When Zn<sub>5</sub>HgTe<sub>6</sub> in P3m1, trigonal is calculated with PBE0, the theoretical bandgap energy is 1.99 eV.
We ran MACE-MPA-0 (machine-learned potential) on a neutral Si vacancy defect (site 2 of 7) in ordered Sn<sub>0.25</sub>Ge<sub>0.3125</sub>Si<sub>0.4375</sub> in P3m1, trigonal (relative to the pure elements, supercell of 48 atoms) and found that its energy of formation is 0.59 eV.
When In<sub>4</sub>PdCa in Cmcm, orthorhombic is calculated with r2SCAN with the coupling to phonons, the linear specific heat coefficient γ<sub>el</sub> (r2SCAN, incl. any SOC correction) is 6.02 mJ/(mol K²).
When BiInAu<sub>2</sub> in P4/mmm, tetragonal is calculated with HSEsol, the elastic constant C<sub>11</sub> is 98.27 GPa, the elastic constant C<sub>12</sub> is 101.2 GPa, the elastic constant C<sub>13</sub> is 39.04 GPa, the elastic constant C<sub>33</sub> is 159.4 GPa and the elastic constant C<sub>44</sub> is -0.86 GPa.
We ran HSE06 + spin-orbit coupling on electrons in the conduction band of GaSrAsO in P6<sub>3</sub>mc, hexagonal and found that its (S²σ/τ)_max at room temperature is 13 ×10¹⁰ W/(m K² s), its (S²σ/τ)_max at T = 600 K is 46 ×10¹⁰ W/(m K² s) and its (S²σ/τ)_max at T = 900 K is 89 ×10¹⁰ W/(m K² s).
When GaRb<sub>2</sub>F<sub>5</sub> in P4/mmm, tetragonal (keeping the K<sub>2</sub>GaF<sub>5</sub> lattice) is calculated with r2SCAN, the lowest optical-branch frequency at the BZ center (negative for an imaginary mode) is 74.09 1/cm, the average ε<sub>∞</sub> is 2.019, the static refractive index n(0) averaged over directions is 1.421 and the refractive index difference n<sub>e</sub> − n<sub>o</sub> is 0.029.
When 6H-rubidium magnesium trichloride in P6<sub>3</sub>/mmc, hexagonal is calculated with r2SCAN+rVV10, the ω<sub>max</sub> is 365 1/cm, the average phonon frequency is 153 1/cm, the equivalent Debye temperature for the first phonon frequency moment is 294 K, the largest gap in the vibrational density of states (VDOS) is 0 1/cm, the zero-point vibrational energy is 28.5 meV/atom and the specific heat c<sub>v</sub> at 298 K is 0.544 J/(g K).
When La2AuZn3 in Fmmm is calculated with r2SCAN, the real part ε<sub>1</sub> of the complex permittivity for 633 nm light is -11 and the imaginary part of the dielectric constant at a wavelength of 633 nm is 14.
When Rb3Ca2SnCl9 in P-3m1 is calculated with r2SCAN+rVV10, the energy offset between the first and second valence bands is 1.46 eV.
When BAs (F-43m) is measured, the band gap is 1.82 eV (cubic (zinc blende), single crystal, 300 K, UV-visible absorption) and the smallest direct gap is 4.12 eV (zinc blende, 300 K, spectroscopic ellipsometry). We ran QSGW with the vertex on cubic BAs in F-43m and found that its E<sub>g</sub> (QSGW with vertex corrections) is 2.13 eV and its E<sub>g</sub>^dir (QSGW + vertex) is 4.37 eV.
In experiments on VSi2 (P6222), the bulk modulus is 167.2 GPa (single crystal, Hill average of measured single-crystal elastic constants). We ran r2SCAN on C40 vanadium disilicide in P6<sub>2</sub>22, hexagonal and found that its dω/dP of the highest-frequency phonon is 3.3 cm-1/GPa, its mode Grüneisen parameter γ(ω<sub>max</sub>) is 1.43, its minimum mode Grüneisen parameter for frequencies at or above 50 cm-1 is -0.2 and its bulk modulus B is 187 GPa.
When an Al atom occupying a Ge lattice site in bismuth orthogermanate in I-43d, cubic is calculated with r2SCAN with HSE06 band edges (remark: further charges may be stable), the zero-phonon line for electron capture in charge state 0 is 4.20 eV, the relaxation energy for electron capture in charge state 0 is 1.07 eV, the average phonon energy for electron capture in charge state 0 is 49 meV, the lower bound on the electron–phonon coupling strength (Huang–Rhys S) for electron capture at defect charge 0 is 22.1, the classical barrier height E<sub>b</sub> for radiationless electron capture at defect charge 0 is 2.28 eV and the peak emission energy E<sub>em</sub> for electron capture at charge 0 (if radiative) is 3.13 eV.
When a Zn atom occupying a Li lattice site in β-lithium orthophosphate (Wyckoff site 4b, x = 0.25, y = 0.33, z = 0.5) is calculated with r2SCAN with HSE06 band edges (remark: further charges may be stable), the zero-phonon energy for hole capture at a centre of charge -1 is 6.04 eV, the reorganization energy for hole capture by the q = -1 defect is 1.61 eV, the average phonon energy for hole capture in charge state -1 is 62 meV, the Huang–Rhys factor S (lower bound, hole capture, q = -1) is 26.1, the classical activation energy for non-radiative capture of a hole by the defect with charge -1 is 3.04 eV and the photoluminescence peak energy for radiative recombination of a valence-band hole with the defect in charge state -1 is 4.43 eV.
In experiments on Ba5(PO4)3Cl (P63/m), the density is 4.83 g/cm³ (alforsite, apatite type). We ran r2SCAN on alforsite (barium chloride phosphate) and found that its modulus of rigidity is 32.2 GPa, its modulus of elasticity is 83.3 GPa, its transverse contraction ratio is 0.29, its ρ is 4.75 g/cm³, its bulk modulus B is 66.2 GPa and its universal elastic anisotropy index is 0.05.
We ran r2SCAN + spin-orbit coupling on Be2Sn2As3P in C2 and found that its spin-orbit splitting energy Δ<sub>0</sub> of the valence band is 0.27 eV, its valence-band spin splitting is 8 meV, its valence-band spin-splitting constant is 0.40 eV Å and its CB spin splitting is 5 meV.
We ran r2SCAN on Ba<sub>7</sub>GeB<sub>6</sub>O<sub>18</sub> in R-3, rhombohedral (temp. 600 K) and found that its wavenumber below which modes carry 50% of the heat in a polycrystal with 100 nm grains is 41 1/cm and its wavenumber below which modes carry 90% of the heat in a polycrystal with 100 nm grains is 170 1/cm.
When potassium yttrium carbonate in C2/c, monoclinic is calculated with r2SCAN, the C11 is 97.6 GPa, the C12 is 91.8 GPa, the C13 is 31.7 GPa, the C22 is 141 GPa, the C23 is 14.1 GPa and the C33 is 81.8 GPa.
We ran r2SCAN with HSE06 band edges on an interstitial Na atom in alpha-quartz silicon(IV) oxide (remark: further charges may be stable) and found that its zero-phonon energy for hole capture at a centre of charge 0 is 6.30 eV, its reorganization energy for hole capture by the q = 0 defect is 3.30 eV, its average phonon energy for hole capture in charge state 0 is 61 meV, its Huang–Rhys factor S (lower bound, hole capture, q = 0) is 54.1, its classical activation energy for non-radiative capture of a hole by the defect with charge 0 is 0.68 eV and its photoluminescence peak energy for radiative recombination of a valence-band hole with the defect in charge state 0 is 3.00 eV.
We ran HSE06 on p-type carriers in NdLiGe in P-62m, hexagonal and found that its thermopower S with 1e+18 carriers/cm³ at room temperature is -31 μV K⁻¹, its thermopower S with 1e+20 carriers/cm³ at room temperature is 76 μV K⁻¹ and its thermopower S with 1e+21 carriers/cm³ at room temperature is 56 μV K⁻¹.
We ran r2SCAN on Ta<sub>8</sub>N in P4<sub>2</sub>/mnm, tetragonal and found that its Ta 5d PDOS at E<sub>F</sub> (states/eV/Ta atom) is 0.71 and its N 2p PDOS at E<sub>F</sub> (states/eV/N atom) is 0.069.
When Mg<sub>2</sub>CaSb<sub>2</sub> in P-3m1, trigonal is calculated with r2SCAN+rVV10, the specific heat c<sub>v</sub> at 298 K is 0.355 J/(g K).
When a-Al<sub>2</sub>O<sub>3</sub> covered by IrW is calculated with r2SCAN with HSE06 band edges (remark: a learned potential made the glass; doubtful), the p-type barrier height is 3.782 eV.
We ran r2SCAN on ScPdAs in F-43m and found that its bulk modulus is 118 GPa.
We ran r2SCAN on MgNiP in P4/nmm and found that its L* value is 64, its a* (CIELAB colour) is -10, its CIE 1976 b* coordinate is -6 and its CIELAB chroma is 12.
When BaSiN<sub>2</sub> in Cmce, orthorhombic is calculated with r2SCAN, the modulus of rigidity is 41 GPa and the modulus of elasticity is 108 GPa.
We ran r2SCAN+U on RbBaVF6 in P3m1 and found that its hole eff. mass (ab plane) is 15 m_0.
We ran r2SCAN on PdFe<sub>3</sub>Hf<sub>4</sub> in Pmmm, orthorhombic and found that its cell volume per atom is 16.4 Å^3/atom.
When SnHgLi<sub>6</sub> in R-3m, rhombohedral is calculated with r2SCAN, the main component V<sub>zz</sub> of the EFG tensor at Sn is 6.37 ×10²¹ V/m² and the asymmetry parameter of the electric field gradient at Sn is 0.00.
We ran r2SCAN on Ir<sub>5</sub>Ni<sub>3</sub>Fe<sub>2</sub> in C2/m, monoclinic and found that its bulk modulus is 273 GPa.
When Y3PtO in Cmcm is calculated with r2SCAN, the phonon MFP at 50% of cumulative κ<sub>L</sub> at room temperature from the Boltzmann transport equation with r2SCAN is 6.1 nm, the four-phonon (4ph) share of scattering among the phonons responsible for heat transport at room temperature from the Peierls–Boltzmann equation in r2SCAN is 10.4 % and the κ<sub>L</sub>(isotopically pure)/κ<sub>L</sub>(natural) − 1 (r2SCAN, 300 K) is 0.04 %.
We ran r2SCAN on PbBe<sub>2</sub>B<sub>2</sub>O<sub>6</sub> in P-1, triclinic and found that its formation energy relative to the convex hull is 61 meV/atom, its cohesive energy E<sub>c</sub> is 6.10 eV atom⁻¹, its ρ is 4.92 g/cm³ and its formation energy with SOC is -2.443 eV atom⁻¹.
When InAgCa<sub>2</sub>Se<sub>4</sub> in I-42m, tetragonal is calculated with PBEsol, the lowest optical-branch frequency at the BZ center (negative for an imaginary mode) is 33.53 1/cm, the average ε<sub>∞</sub> is 5.959 and the static refractive index n(0) averaged over directions is 2.441.